Calculated properties

At the r2SCAN level, Sr3In2Si4 [C2/m] shows an interband ε2 (3 eV) of 22 and an interband ε2 (5 eV) of 6.4.
At the r2SCAN level, orthorhombic Ca2Cu3Si5 [Ibam] shows a states at the Fermi level per eV per atom of its element (Ca 3d) of 0.15, a states at the Fermi level per eV per atom of its element (Cu 3d) of 0.088 and a states at the Fermi level per eV per atom of its element (Si 3p) of 0.21.
At the r²SCAN+rVV10 level, orthorhombic Ac2Te2S [Cmc21] shows a volume of 36 Å³ per atom.
At the r2SCAN level, tetragonal Zr2Al [I4/mcm] (+1.5% uniaxial strain along [100]) shows a lattice constant c of 5.387 Å, a density of 5.487 g/cm³, a mean distance to the nearest neighbour of 2.852 Å, a shortest distance from Al to its first shell of neighbours of 2.694 Å, a longest distance from Al to its first shell of neighbours of 2.937 Å and a mean transverse strain of -0.517 %. Experiment gives unstrained Zr2Al (I4/mcm) a = 6.854, c = 5.501 Å (powder, X-ray diffraction). Experiment gives unstrained Zr2Al (phase not stated) a density of 5.654 g/cm³ (X-ray density).
At the r²SCAN+rVV10 level, an A15 W(100)/cubic Laves phase ScNi2(100) stack shows a work of separation of 5.62 J/m², a shortest distance across of 2.46 Å and a contact potential of -0.0703 eV.
At the r²SCAN+rVV10 level, a hexagonal NbN(10-12)/rock-salt NiO(100) stack (remark: this method failed a lab check: work of separation) shows a work of separation of 3.01 J/m².
At the r²SCAN+rVV10 level, rhombohedral La7ReCl12 [R-3] shows a mean Bader basin volume (La) of 23.7 Å³, a mean Bader basin volume (Re) of 35.9 Å³ and a mean Bader basin volume (Cl) of 35.5 Å³.
At the a hydrogen-like model (on r²SCAN's band mass) level, gallium on the silicon site (GaSi) in monoclinic Ag2CdSiSe2S2 [C2] (remark: a hydrogen-like estimate) shows a defect's acceptor level, above the valence-band top of 0.15 eV and a defect's deepest level, from the nearer band edge of 0.15 eV.
At the r2SCAN level, ScCu9Ga2 [R-3m] shows a nearest neighbours (Cu–Cu) of 2.37 Å, a nearest neighbours (Cu–Ga) of 2.75 Å and a nearest neighbours (Sc–Cu) of 2.81 Å.
According to vdW-DF2, tetragonal KNaMg2Bi2 [P4mm] has a volume of 34 Å³ per atom.
According to HISS+SOC, tetragonal CuHg2GaSe4 [I-4] (+1.5% shear strain between [110] and [001]) has a theoretical smallest direct gap of 0.839 eV, an energy relative to the unstrained cell of 0.649 meV/atom and a shear stress of 0.558 GPa.
At the r2SCAN level, rhombohedral CaCN2 (calcium carbodiimide) [R-3m] shows a hole mass (in the ab plane) of 1.7 m_e and a hole mass (along c) of 0.60 m_e.
At the r²SCAN with HSE06 band edges level, copper on the arsenic site (CuAs) in keutschite (AgCu2AsS4) (in the growth that favours it most) shows a formation energy with Fermi level at valence band top (charge -3) of 4.17 eV and a formation energy with Fermi level at valence band top (charge -4) of 5.95 eV.
According to r2SCAN, orthorhombic Ti6Mn5Co [Immm] has a mean Bader basin volume (Ti) of 10.2 Å³, a mean Bader basin volume (Mn) of 16.6 Å³ and a mean Bader basin volume (Co) of 17.3 Å³.
According to r2SCAN, the (100) monoclinic Ca3YSc8O16 surface [Pm] has a surface energy of 1.2 J/m².
At the r2SCAN level, tetragonal NaMg2AlSe4 [I-42m] shows an elastic constant C33 of 41.18 GPa, an elastic constant C44 of 24.28 GPa, a Poisson's ratio (Hill average) of 0.353, a longitudinal speed of sound in a polycrystal of 4.346 km/s, a transverse speed of sound in a polycrystal of 2.073 km/s and an elastic Debye temperature of 233.2 K.
According to r²SCAN+rVV10 with HSE06 band edges, cubic YPd3(111) on trigonal ZrS2(0001) (remark: this method failed a lab check: a barrier's change between two metals on one substrate) has an electron barrier of 0.248 eV and a hole barrier of 1.42 eV.
According to r²SCAN shifted to the HSE06 gap + spin-orbit coupling, trigonal LiYbAlCl6 [P-31c] has an onset of direct absorption at 1 per μm of 2.88 eV, a theoretical onset above band gap of 0.00 eV, an onset of direct absorption at 10 per μm of 2.96 eV, a direct absorption at 589 nm of 0.00 per μm and an efficiency of an ideal solar cell 0.5 μm thick by direct absorption of 5.5 %.
According to r²SCAN+rVV10, rhombohedral CaSn3Br8 [R-3m] has an energy above hull of 36 meV/atom, a cohesive energy of 3.20 eV/atom, a density of 4.27 g/cm³ and a formation energy with spin-orbit coupling of -1.152 eV/atom.
According to r2SCAN, the (110) surface of HgZnSSe [P2221] (4.1 Å film) has a surface electron affinity of 3.8 eV.
According to HSE06, NiZnGe [P4/nmm] (remark: doubtful: it includes the strain energy of another functional's geometry) has a formation energy of -0.2 eV per atom.
At the r²SCAN+rVV10 level, Cmce Ga(111) on R3m GeTe(11-20) (remark: this method failed a lab check: work of separation) shows a work of separation of 0.94 J/m².
According to r2SCAN, anatase hafnium dioxide has an isochoric specific heat at 298 K of 0.271 J/(g K).
At the r²SCAN+rVV10 level, Ba6Al2TeO12 [Fmmm] shows a bulk modulus of 90 GPa.
At the r2SCAN level, MgCo2S4 [Fd-3m] shows an elastic constant (C11) of 147 GPa, an elastic constant (C12) of 86.6 GPa and an elastic constant (C44) of 62.6 GPa.
At the r²SCAN + spin-orbit coupling level, tetragonal CsRbAu4P2 [I-4m2] shows a valence spin splitting of 0.00 meV, a conduction spin splitting of 0.00 meV and a conduction spin splitting coefficient α of 0.18 eV Å.
According to PBEsol, Y5Ga3N8 [C222] has an onset of strong absorption (10 per μm) of 2.063 eV, a reflectance at 589 nm of 33.23 %, a refractive index at 589 nm of 3.649, an extinction coefficient at 589 nm of 0.499, a refractive index at 193 nm of 2.559 and an extinction coefficient at 193 nm of 1.633.
At the HSE06 level, triclinic Ag2LiInBr2Cl4 [P1] (on the lattice of Na2LiInBr2Cl4) shows a theoretical band gap of 3.0 eV.
At the r2SCAN level, KBaRu2O6 [Pmmm] shows a net magnetic moment of 0.5 μB per atom.
According to OFR2, monoclinic Sn3TeSeI2 [Cm] (remark: doubtful) has a hole mass (harmonic mean over directions) of 0.311 m_e.
At the r²SCAN+rVV10 with HSE06 band edges level, a vacant germanium site (VGe) in orthorhombic germanium(II) sulfide (in the growth that favours it most) shows a formation energy with Fermi level at valence band top (charge +2) of 1.86 eV, a formation energy with Fermi level at valence band top (charge +1) of 2.61 eV, a formation energy with Fermi level at valence band top (charge 0) of 1.75 eV, a formation energy with Fermi level at valence band top (charge -1) of 1.92 eV and a formation energy with Fermi level at valence band top (charge -2) of 2.17 eV.
According to r²SCAN+rVV10, tetragonal In4PbBi3 [I4/mcm] has a field gradient Vzz (In) of 1.38 ×10²¹ V/m², a field gradient's asymmetry (In) of 0.75, a quadrupole coupling size (In) of 25.8 MHz and a highest NQR line (In) of 4.09 MHz.